What is the ionization potential of Zr? It is 6.63 eV. What is the ionization potential of Mo? It is 7.09 eV. Er's ionization potential is 6.11 eV. Pt has an ionization potential of 8.96 eV. P's ionization potential is 10.49 eV. Po has an ionization potential of 8.42 eV.